Computed values

According to r2SCAN+rVV10, MoCrSe4 (P-6m2, no. 187) has an average vibrational frequency of the chromium atoms of 247 cm⁻¹, an average vibrational frequency of the molybdenum atoms of 232 cm⁻¹ and an average vibrational frequency of the selenium atoms of 173 cm⁻¹.

At the LC-ωPBE level, CaCu2SiSe4 (I-42m, no. 121) shows an elastic tensor component C33 of 49.86 GPa, an elastic tensor component C44 of 24.17 GPa, a Voigt-Reuss-Hill Poisson ratio ν_VRH of 0.386, a longitudinal sound velocity vl (polycrystalline) of 4.033 km/s, an isotropic aggregate VS of 1.740 km/s and a Debye temperature derived from elastic moduli of 206.9 K.

At the r2SCAN level, ordered PaTe0.5S0.5 (R-3m, no. 166) shows a Pa magnetic moment of 0.36 μB.

According to r2SCAN, the 121Sb Mössbauer spectrum of RbGeSbO5 (Pna21, no. 33) has an average Mössbauer isomer shift (IS) referenced to InSb of 8.69 mm/s.

At the r2SCAN level, Ba2PO3N (Pnma, no. 62) shows a shear modulus of 40.6 GPa, a tensile modulus of 104 GPa, a Poisson's ratio of 0.28, a ρ of 5.44 g/cm³, a bulk modulus of 79.3 GPa and a universal anisotropic index of 0.11.

According to r2SCAN, Ba2Sr3Sn4 (P21/c) has an electronic density of states at the Fermi level N(EF) of 0.89 per eV per atom.

At the r2SCAN+U level, Sr6BiFe(BO3)6 (R-3) (remark: the magnetic order is undecided) shows a largest atom-resolved magnetic moment of 4.05 μB, a magnetisation μ0M of 0.15 T and an energy advantage of parallel spin alignment over the best alternative arrangement of 0.0 meV per magnetic atom.

At the r2SCAN level, Al3PtMg2 (P63/mmc, no. 194) shows an interband part of Im ε(ω) at a photon energy of 0.5 eV of 53, an interband part of Im ε(ω) at a photon energy of 0.75 eV of 39, an interband part of Im ε(ω) at a photon energy of 1 eV of 32, an interband part of Im ε(ω) at a photon energy of 1.25 eV of 31, an interband part of Im ε(ω) at a photon energy of 1.5 eV of 30 and an interband part of Im ε(ω) at a photon energy of 2 eV of 31.

At the r2SCAN level, zirconium silicon sulfide (P4/nmm, no. 129) shows a shear modulus of 94.1 GPa, a tensile modulus of 228 GPa, a Poisson's ratio of 0.21, a ρ of 4.90 g/cm³, a bulk modulus of 132 GPa and a universal anisotropic index of 0.26. In experiments on it, the density is 4.91 g/cm³ (tetragonal, directly measured density) and the bulk modulus is 141 GPa (tetragonal PbFCl-type, high-pressure synchrotron XRD).

At the r2SCAN level, AuTaTiC (R3m, no. 160) shows a C 2p PDOS per atom integrated over occupied states of 3.3 and an occupied C 2p band center relative to the Fermi level of -4.47 eV.

According to r2SCAN, Al4PdSi (I41/amd, no. 141) has a ⟨V_Bader⟩(Pd) of 36.2 Å³, a ⟨V_Bader⟩(Al) of 8.8 Å³ and a ⟨V_Bader⟩(Si) of 32.7 Å³.

According to r2SCAN, Ga3InZn4Sr2 (P-4m2, no. 115) has a Zn 3d PDOS per atom integrated over occupied states of 10, an occupied Zn 3d band center relative to the Fermi level of -7.44 eV, an In 5s PDOS per atom integrated over occupied states of 1.4, an occupied In 5s band center relative to the Fermi level of -5.58 eV, an In 5p PDOS per atom integrated over occupied states of 2.7 and an occupied In 5p band center relative to the Fermi level of -2.85 eV.

According to HSE06, HfLa2SrO6 (R3, no. 146) has a calculated Eg of 5.68 eV.

According to r2SCAN+rVV10, ordered ZnTe0.5Se0.5 (I-42d, no. 122) has a u_rms,∥c(Zn, 298 K) of 0.117 Å, an rms thermal displacement of Zn atoms normal to the c axis at 298 K of 0.117 Å, a u_rms,∥c(Te, 298 K) of 0.100 Å, an rms thermal displacement of Te atoms normal to the c axis at 298 K of 0.100 Å, a u_rms,∥c(Se, 298 K) of 0.098 Å and an rms thermal displacement of Se atoms normal to the c axis at 298 K of 0.100 Å.

According to r2SCAN+rVV10, IrBa4O6 (R-3c, no. 167) has a ΔHf of -2.45 eV atom⁻¹.

At the HSE06 level, a neutral Mo-on-V antisite in Ti2VMo5 (I4/mmm) (32-atom cell) shows a near-Fermi-level density of states (DOS, window half-width ≈ 0.4 eV) of 0.843 states/eV per atom.

At the r2SCAN level, the (10-10) surface of murchisite (Cr5S6) (P-31c) (ending in Cr3S4 over Cr4S4) shows a magnetic moment within the atomic spheres of the uppermost Cr atoms of 3.14 μB.

At the r2SCAN+rVV10 level, CuSrTe2Se4 (I-42m, no. 121) shows a hyperbolic window width of 0.00 eV and a mean imaginary dielectric constant ε₂ due to interband transitions at wavelengths of 800 to 2500 nm of 32.

At the PBEsol + spin-orbit coupling level, IrYSi3 (I4mm, no. 107) shows a (1/ρ)(dρ/dT) at 300 K of 0.39 % per K, a specific electrical resistance at 77 K of 3.6 uOhm cm, a 8 nm wire resistivity at 300 K along the best of three axes of 45 uOhm cm, a current-weighted electron mean free path at 300 K of 8.4 nm, a Drude relaxation time at 300 K of 12 fs and a Wiedemann–Franz electronic thermal conductivity at 300 K of 27 W/(m·K).

At the r2SCAN level, Ga9Ir2Sr3 (Immm, no. 71) shows a minimum iridium–gallium bond distance d_min of 2.50 Å, a dNN(Ga–Ga) of 2.67 Å and a minimum strontium–gallium bond distance d_min of 3.16 Å.

According to PBEsol+SOC, PbSn2Si5 (P-42m, no. 111) (-1.5% uniaxial strain along [001]) has a near-Fermi-level density of states (DOS, window half-width ≈ 0.2 eV) of 0.031 states/eV per atom.

According to r2SCAN, IrNiScY (F-43m, no. 216) has an Y-4d N(EF) per eV per Y atom of 0.39, a Sc-3d N(EF) per eV per Sc atom of 0.38, a Ni-3d N(EF) per eV per Ni atom of 0.53 and an Ir-5d N(EF) per eV per Ir atom of 0.28.

At the r2SCAN+rVV10 level, UBeBa2S5 (Cmc21, no. 36) shows an energy above the convex hull of 40 meV atom⁻¹, a cohesive energy (E_coh) of 5.26 eV atom⁻¹, a ρ of 4.95 g/cm³ and a formation energy E_f calculated with spin–orbit coupling (SOC) of -1.964 eV atom⁻¹.

At the PBEsol level, BeCu2GeS4 (I-42m) (on the lattice of BeCu2SiS4) shows a nearest-neighbor distance averaged over all atoms of 2.149 Å and a ⟨d⟩ from the Ge site to its 4 NNs of 2.246 Å.